Simulation summary

| Formula | Symmetry | System | Method | Cell volume per atom [Å^3/atom] | measured |
|---|---|---|---|---|---|
| CsAcO2 | P63/mmc | - | DFT-PBEsol | 22.1 | - |
| K₃PbMn₂F₉ | P3̄m1 | - | r2SCAN+U | 16.9 | - |
| BiNO₄ | Aem2 | - | r2SCAN+D3(BJ)-ATM | 13.3 | - |
| K3F2Br | Immm | +4.5% uniaxial strain along [100] | r2SCAN+rVV10 | 25.0 | - |
| MgZr₂O₅ | Cmcm | - | DFT-r2SCAN | 13.5 | - |
| Li₂O | Pnma | - | DFT-r2SCAN | 7.6 | Li2O (Fm-3m): volume 8.23 Å³/atom (diffraction) |
| RbHBrF | Cm | - | r2SCAN+rVV10 | 22.9 | - |
| In₂Ga₃N₃Sb₂ | R3m | - | MACE-MPA-0 (machine-learned potential) | 18.8 | - |
| Ti₆Ge₂Ta | P6̄2m | - | DFT-PBEsol | 16.5 | - |
| NiBr₂F₈ | P1̄ | - | r2SCAN+rVV10 | 15.2 | - |
| Y₃RhGe₂ | Pnma | - | DFT-r2SCAN | 23.1 | - |
| Pd3Se2 | R32 | at 7.5 GPa | DFT-PBEsol | 17.3 | - |
| LaMg6Al2 | P4/mmm | - | PET-OMat-S (machine-learned potential) | 23.5 | - |
| Sr₂Au₄ZnAgAl₄ | C2/m | at 0.5 GPa | r2SCAN+D4 | 20.6 | - |
| Rb₂AuBr | R3̄m | - | DFT-r2SCAN | 41.9 | - |
| TiVO4 | C2/m | - | r2SCAN+U | 11.7 | - |
| CaCuO2 | P21/m | - | DFT-PBEsol | 12.3 | - |
| Mo9O23F8 | P1 | - | r2SCAN+U+rVV10 | 14.4 | - |
| MoZn6 | Fm-3m | - | DFT-r2SCAN | 15.8 | - |
| GaP0.107As0.893 | P63mc | random alloy | DFT-r2SCAN | 22.5 | - |
| Cs₃RbAu₂Sb₂ | Pm | - | r2SCAN+rVV10 | 39.8 | - |
| Ge2Sb2Se5 | P-3m1 | - | r2SCAN+rVV10 | 25.4 | - |
| Sn12Ge5 | Fd-3m | - | DFT-r2SCAN | 36.0 | - |
| ScGe₃O₆H₃ | R3m | at 1.5 GPa | DFT-PBEsol | 12.7 | - |
| KThF5 | C2/c | - | DFT-r2SCAN | 16.5 | - |
| K3NaCd2F9 | P-3m1 | - | DFT-r2SCAN | 16.1 | - |
| CaCu₂Ga₅ | Immm | - | DFT-r2SCAN | 17.0 | - |
| Sc₂ZrTiAg₈ | I4/mmm | - | DFT-HSE06 | 18.5 | - |
| Cl | Pbca | at 2 GPa | r2SCAN+rVV10 | 23.3 | Cl (Cmce) at ambient pressure: volume 29.05 Å³/atom (diffraction) |
| MgAsP | C222 | - | DFT-r2SCAN | 22.8 | - |
| OsInOCl₄ | C2/m | - | r2SCAN+rVV10 | 20.7 | - |
| GeNbTe₆ | Pm | - | DFT-r2SCAN | 29.8 | - |